First-principles data

At the r2SCAN level, tetragonal MgSiN2 (#122) (at the lattice parameters of CdSiN2) (remark: without LO-TO splitting) shows a top zone-centre optical mode of 801 cm^-1. As measured, unstrained MgSiN2 (wurtzite-derived orthorhombic, Pna21) has a highest zone-centre phonon of 1026 cm⁻¹ (powder, Raman).